Q: What does r2SCAN give for Zr3Co4As4 [Pm]?
A: The shortest Co–As distance is 2.32 Å, the shortest Zr–As distance is 2.66 Å and the shortest Zr–Co distance is 2.72 Å.

Task: estimate the SevenNet-l3i5 (machine-learned potential) result for PdAuIn2 [P4/mmm] (at a pressure of 15 GPa) (remark: doubtful: it relaxed to a cell whose proportions differ from the given one's by over 8%; without LO-TO splitting).
Answer: maximum zone-center phonon frequency (no LO-TO splitting) 158 cm⁻¹

Task: estimate the r2SCAN+U+rVV10 result for Mn5GeBr12 [C2/m].
Answer: calculated bandgap 3.21 eV

Task: estimate the r2SCAN result for Hf4ZnC2As [P-6m2].
Answer: σ_abs/V for a small spherical nanoparticle in water at λ = 400–700 nm 16 μm²/μm³ and σ_abs/V for a small spherical nanoparticle in water at λ = 700–1350 nm 8.8 μm²/μm³

Task: estimate the r2SCAN result for awaruite (FeNi3).
Answer: formation energy per atom -0.13 eV/atom

Q: What does PBEsol give for CrCoGe [P6_3/mmc]?
A: The average volume per atom is 11.8 A^3/atom.
In the lab, it shows a volume of 12.43 Å³/atom (300 K, diffraction).

Q: What does r2SCAN give for Sr4CuGa3 [Pmm2]?
A: The mean atoms-in-molecules (AIM) charge on Sr is 1.26 e, the mean atoms-in-molecules (AIM) charge on Cu is -1.15 e and the mean atoms-in-molecules (AIM) charge on Ga is -1.30 e.

Task: estimate the r2SCAN+rVV10 result for Tl2(SeH)Cl [P2_1/m].
Answer: mean atoms-in-molecules (AIM) charge on Tl 0.63 e, mean atoms-in-molecules (AIM) charge on H -0.11 e, mean atoms-in-molecules (AIM) charge on Se -0.43 e and mean atoms-in-molecules (AIM) charge on Cl -0.72 e